Simulation summary

Formula & Symmetry & System & Method & Remark & Result & observed \\
\hline
Te2O3F2 & P-1 & - & r2SCAN+rVV10 & - & bulk over shear modulus 1.38; longitudinal sound speed 3.43 km/s; transverse sound speed 2.08 km/s; mean sound speed 2.30 km/s; Debye temperature 283 K; minimum lattice thermal conductivity 0.72 W/(m K) & - \\
Y$_{3}$Mn$_{2}$Ru$_{4}$ & P$\bar{1}$, no. 2 & - & DFT (r2SCAN) & - & plasma frequency 2.60 eV; rms Fermi velocity 2.67 ×10⁵ m/s; resistivity times mean free path 21.3 ×10⁻¹⁶ Ω m²; lowest plasma frequency 2.00 eV; highest plasma frequency 3.20 eV; resistivity times mean free path along best axis 14.7 ×10⁻¹⁶ Ω m² & - \\
CaCeH$_{5}$ & I4$_{1}$md, no. 109 & - & DFT (r2SCAN) & - & states at the Fermi level per eV per atom of its element (Ca 3d) 0.016; states at the Fermi level per eV per atom of its element (Ce 5d) 0.036; states at the Fermi level per eV per atom of its element (Ce 4f) 1.01; states at the Fermi level per eV per atom of its element (H 1s) 0.001 & - \\
Ag2In4Ga & C2/m & - & DFT (r2SCAN) & - & volume 22.7 Å³ per atom & - \\
krausite (KFe(SO$_{4}$)$_{2}$·H$_{2}$O) & - & - & r2SCAN+U & - & formation energy -1.65 eV per atom & - \\
YSc$_{3}$Te$_{2}$ & C2/m, no. 12 & - & r2SCAN+rVV10 & - & volume 25.8 Å³ per atom & - \\
KNaGdNbO$_{5}$ & P4/nmm, no. 129 & (1 0 1) face, top layer a half layer of Na, then 2 O & DFT (r2SCAN) & - & moment within spheres of topmost atoms (Gd) 6.84 μB & - \\
Hf$_{2}$SnS$_{4}$Se$_{2}$ & Cm, no. 8 & 2D form, layer number N = 1 & sX-LDA & - & calculated smallest direct gap 1.718 eV & - \\
LaO(NO$_{3}$) & Pcca, no. 54 & - & r2SCAN+rVV10 & - & rms displacement at 298 K (O, a) 0.136 Å; rms displacement at 298 K (O, b) 0.127 Å; rms displacement at 298 K (O, c) 0.141 Å & - \\
Cs4Pb3Cl10 & I4/mmm & - & r2SCAN+rVV10 & - & nearest neighbours (Pb–Cl) 2.81 Å; nearest neighbours (Cs–Cl) 3.37 Å & - \\
ZnTe & - & He migration by the interstitial mechanism, zinc-blende, charge 0 & DFT (r2SCAN) & this method missed its lab check & migration barrier (in all three dimensions) 0.59 eV & - \\
NiPd2AuAl4 & R-3m & - & DFT (r2SCAN) & - & calculated band gap with spin-orbit coupling 0.00 eV & - \\
Ti$_{3}$Co$_{2}$Al & P4/mmm, no. 123 & - & DFT (r2SCAN) & - & nearest neighbours (Ti–Co) 2.58 Å; nearest neighbours (Ti–Al) 2.77 Å & - \\
ordered In$_{0.5}$Ga$_{0.5}$P$_{0.75}$As$_{0.25}$ & Pm, no. 6 & +0.75% equibiaxial strain in (001) & SevenNet-l3i5 (machine-learned potential) & - & energy relative to the unstrained cell 1.009 meV/atom; mean in-plane stress, positive in tension 0.884 GPa & - \\
Pd8InAl2 & C2/m & - & DFT (r2SCAN) & - & absorption of a small sphere in water (400 to 700 nm) 22 μm²/μm³; absorption of a small sphere in water (700 to 1350 nm) 5.1 μm²/μm³ & - \\
Ca$_{2}$Ga$_{3}$Al$_{2}$ & C2/m, no. 12 & - & DFT (r2SCAN) & metallic, and in good metals electrons carry most of the heat & bulk over shear modulus 1.47; longitudinal sound speed 5.11 km/s; transverse sound speed 3.05 km/s; mean sound speed 3.38 km/s; Debye temperature 365 K; minimum lattice thermal conductivity 0.82 W/(m K) & - \\
C9H11Cu2N15 & P-1 & - & r2SCAN+rVV10 & - & effective density of valence states at 300 K 2.5e+20 per cm³; distance to the next valence band of its spin 0.02 eV & - \\
Sc$_{5}$Au$_{4}$Zn & P4/mmm, no. 123 & - & DFT (r2SCAN) & - & shear modulus 44.1 GPa; Young's modulus 116 GPa; Poisson ratio 0.32; density 9.33 g/cm³; hydrostatic bulk modulus 108 GPa; universal anisotropy index 0.65 & - \\
YHfIn & P4/nmm & - & DFT (r2SCAN) & - & states at the Fermi level 0.61 per eV per atom & - \\
YZnAl & C2/m, no. 12 & - & DFT (r2SCAN) & - & nearest neighbours (Zn–Al) 2.58 Å; nearest neighbours (Y–Zn) 3.04 Å & - \\
Pt(111)/monolayer HfS$_{2}$ junction & - & - & r2SCAN+rVV10 & the sheet didn't stay whole & unrelaxed work of separation 1.62 J/m²; spacing 2.26 Å; work function of the contact 5.85 eV; change of vacuum level on adding the sheet -0.385 eV & - \\
W2Ir2PtB5 & Imm2 & - & DFT (r2SCAN) & - & interband ε2 (3 eV) 19; interband ε2 (5 eV) 11 & - \\
Ca8AgIn2 & C2/m & - & DFT (r2SCAN) & - & elastic constant (C11) 38.7 GPa; elastic constant (C12) 17.7 GPa; elastic constant (C13) 15.7 GPa; elastic constant (C22) 54.0 GPa; elastic constant (C23) 19.6 GPa; elastic constant (C33) 41.5 GPa & - \\
La$_{2}$Ag$_{2}$O$_{2}$TeSe & P4mm, no. 99 & electrons as charge carriers & HSE06 + SOC & - & Seebeck coefficient at 300 K (doping 1e+18 per cm³) -336 μV/K; Seebeck coefficient at 300 K (doping 1e+19 per cm³) -154 μV/K; Seebeck coefficient at 300 K (doping 1e+20 per cm³) -45 μV/K & - \\
Cu2InAlTe4 & I-4 & electrons & r2SCAN + SOC & The undoped crystal's own electrons and holes change the coefficient by 10 μV/K or more up to 10¹⁸ per cm³ at 900 K, and the second set's often at heavier doping and lower temperature too. Those values hang on the gap, and on giving electrons and holes the same relaxation time. r2SCAN usually makes a gap too narrow. HSE06 gives these bands a gap of 1.34 eV & Seebeck coefficient at 300 K (doping 1e+18 per cm³) -372 μV/K; Seebeck coefficient at 300 K (doping 1e+19 per cm³) -199 μV/K; Seebeck coefficient at 300 K (doping 1e+20 per cm³) -83 μV/K; Seebeck coefficient at 300 K (doping 1e+21 per cm³) -33 μV/K & - \\
Y$_{6}$SiS$_{4}$ & Cmcm, no. 63 & - & DFT (r2SCAN) & - & magnetisation 0.034 T; spin polarisation at Fermi level 5 % & - \\
Ag$_{2}$Ta$_{4}$O$_{11}$ & R$\bar{3}$c, no. 167 & missing Ta atom, at (0, 0, 0) on the 6b Wyckoff position & r2SCAN with HSE06 band edges & - & transition level above valence band (-4/-5) 1.57 eV; transition level below conduction band (-4/-5) 2.56 eV & - \\
AgMgP$_{2}$O$_{7}$ & C2, no. 5 & - & r2SCAN shifted to the HSE06 gap & - & calculated onset above band gap 0.04 eV; onset of direct absorption at 10 per μm 2.26 eV; direct absorption at 589 nm 0.00 per μm; efficiency of an ideal solar cell 0.5 μm thick by direct absorption 16.8 % & - \\
alpha-GeSe & Pnma, no. 62 & - & DFT (r2SCAN) & - & volume 24.8 Å³ per atom & volume 22.91 Å³/atom (diffraction) \\
PtAl & C2/m & - & DFT (r2SCAN) & - & mean Bader charge (Pt) -2.13 e; mean Bader charge (Al) 2.13 e & - \\
MoSnS$_{2}$Se$_{2}$ & C2/m, no. 12 & constrained to the HfSnS$_{2}$Se$_{2}$ lattice & DFT (r2SCAN) & - & density of states within about 0.2 eV of the Fermi level 0.391 states/eV per atom & - \\
BaLaMg$_{4}$Pt$_{2}$ & Amm2, no. 38 & - & DFT (r2SCAN) & - & width of hyperbolic range 0.00 eV; mean interband ε2 from 800 to 2500 nm 34 & - \\